First-principles data

* kesterite copper zinc tin selenide [#82], at 1.5 GPa: vdW-DF3-opt1 calculated Eg 0.0 eV; vs expt.: Cu2ZnSnSe4 (I-4) at ambient pressure: band gap = 1.0 eV